Compound; Symmetry; System; Method; Remark; Result; experiment
TiAgAl intermetallic; Imma; -; r²SCAN; -; "titanium 3d occupation number per atom 2.8; occupied Ti 3d band centre relative to EF -1.24 eV; silver 4d occupation number per atom 9.7; occupied Ag 4d band centre relative to EF -5.80 eV; aluminum 3p occupation number per atom 2.7; occupied Al 3p band centre relative to EF -3.30 eV"; -
Ba2Pt3Zn5; Ibam; -; r²SCAN; -; density of states at the Fermi level with spin-orbit coupling 0.38 per eV per atom; -
rubidium magnesium manganese oxide RbMg4Mn6O15; Im-3m; -; r2SCAN+U; -; "11 component of the elastic stiffness tensor in Voigt notation 221 GPa; 12 component of the elastic stiffness tensor in Voigt notation 80.6 GPa; 44 component of the elastic stiffness tensor in Voigt notation 90.5 GPa"; -
TiO2 (titania); P3_121; -; HSE06; -; "calculated minimum direct energy gap 5.24 eV; calculated band gap with SOC 5.23 eV"; TiO2 (anatase, I41/amd): smallest direct gap = 3.98 eV (experiment quoted from earlier work), band gap = 3.2 eV (bulk value)
calcium magnesium copper arsenide Ca3Mg2Cu2As4; P-3m1; -; r²SCAN; -; "shortest Cu–As bond length 2.45 Å; shortest Mg–As bond length 2.59 Å; shortest Ca–As bond length 3.04 Å"; -
sodium osmium chloride NaOsCl6; P4_2/m; -; r2SCAN+rVV10; -; "ΔE_hull 0.0 meV atom⁻¹; cohesive energy (E_coh) 3.26 eV atom⁻¹; calculated density 3.56 g/cc; SOC-corrected formation energy -1.063 eV atom⁻¹"; -
PdSe6I2; P-1; two-dimensional (2D) nanosheet, 2-layer stack; r2SCAN+D3(BJ)-ATM; -; average electron effective mass 2.05 m_e; -
MgB2C2; Cmce; -; r²SCAN; -; "calculated density 2.44 g/cc; E_hull (compound itself excluded from the hull) -117 meV atom⁻¹; cohesive energy (E_coh) 6.09 eV atom⁻¹"; -
MgTaFe4; F-43m; -; r2SCAN+SOC; -; "local orbital moment on Ta for spin quantisation along the a axis -0.056 μB; local orbital moment on Fe for spin quantisation along the a axis 0.054 μB"; -
Zr0.62Ti0.38O2 glass; -; -; r2SCAN+rVV10; a learned potential made the glass; "Cahill-Pohl lower limit to the thermal conductivity at 300 K 1.1 W/m·K; high-temperature minimum thermal conductivity (Cahill model) 1.4 W/m·K; longitudinal speed of sound 6.27 km s⁻¹; shear wave speed 3.26 km s⁻¹"; -
YHfIr2 intermetallic; P4/mmm; -; r2SCAN+SOC; -; calculated bandgap 0.00 eV; -
Cs2AgCl7; I4/mmm; -; r²SCAN; -; frequency of the lowest Γ-point optical mode (negative values denote imaginary frequencies) 36.00 cm⁻¹; -
YAu5 intermetallic; P-62m; -; r²SCAN; -; "energy width ΔE of the hyperbolic window 0.00 eV; mean interband ε″ (800–2500 nm) 31"; -
Tl3Er3PaS8; R-3m; -; r2SCAN+rVV10; 4f levels left out; "ΔE_hull 32 meV atom⁻¹; calculated density 6.55 g/cc; net non-4f magnetic moment 0.00 μB per formula unit; SOC-corrected formation energy -1.710 eV atom⁻¹"; -
hafnium nickel antimonide Hf5NiSb3; P6_3/mcm; -; r²SCAN; -; DOS at EF 0.60 per eV per atom; -
hafnium gallium nitride Hf2Ga2N; P1; -; r²SCAN; -; formation energy per atom -0.99 eV atom⁻¹; -
Zr6Ta2NbC2N7; R3m; -; r²SCAN; -; magnetic moment 0.00 Bohr magnetons per atom; -
Ni3Sn4 intermetallic; C2/m; dilute-limit Ag incorporation; r²SCAN; it replaces Ni; "solution energy E_sol at solute saturation 0.55 eV; solute-induced volume change 12.0 Å³ per solute atom"; -
Sb8S9; R-3m; -; r2SCAN+rVV10; -; "rigidity modulus 19.8 GPa; E 49.5 GPa; Poisson's ratio ν 0.25; calculated density 4.85 g/cc; bulk modulus B 26.0 GPa; universal elastic anisotropy index 2.7"; -
Nb2Be17 intermetallic; R-3m; negative charge carriers (e⁻); r2SCAN+SOC; The undoped crystal's own electrons and holes change the coefficient by 10 μV/K or more up to 10²¹ per cm³ at 300 K, up to 10²¹ at 600 K and up to 10²¹ at 900 K, and the second set's often at heavier doping and lower temperature too. Those values, of which some even have their sign reversed, hang on the overlap, and on giving electrons and holes the same relaxation time; "S (300 K, doping 1e+18 cm⁻³) 4 uV/K; S (300 K, doping 1e+19 cm⁻³) 4 uV/K; S (300 K, doping 1e+20 cm⁻³) 5 uV/K; S (300 K, doping 1e+21 cm⁻³) 8 uV/K"; -
Te2Se; P6_3mc; -; r2SCAN+SOC; The undoped crystal's own electrons and holes change the coefficient by 10 μV/K or more up to 10¹⁹ per cm³ at 600 K and up to 10²⁰ at 900 K, and the second set's often at heavier doping and lower temperature too. Those values, of which some even have their sign reversed, hang on the gap, and on giving electrons and holes the same relaxation time. r2SCAN usually makes a gap too narrow. HSE06 gives these bands a gap of 0.41 eV; "intrinsic carrier density at 300 K 3.3e+16 cm^-3; intrinsic carrier density at 600 K 2.6e+18 cm^-3; intrinsic carrier density at 900 K 1.7e+19 cm^-3"; -
C12H17ClN4O; P-1; -; r2SCAN+rVV10; -; "nitrogen 2p occupation number per atom 3.7; occupied N 2p band centre relative to the VBM -4.43 eV; chlorine 3p occupation number per atom 5.1; occupied Cl 3p band centre relative to the VBM -3.40 eV"; -
TiIrO4; Pc; -; r²SCAN; -; "ratio of bulk to shear moduli (K/G) 2.91; P-wave velocity VP 6.87 km s⁻¹; transverse elastic wave velocity vt 3.34 km s⁻¹; average sound speed v_avg 3.75 km s⁻¹; Debye temperature TD 508 K; minimum lattice thermal conductivity 1.6 W/m·K"; -
Zr6AuGa intermetallic; Pm-3; -; HSE06; -; mean density of states in a window of roughly ±0.4 eV centred on EF 0.694 states/eV per atom; -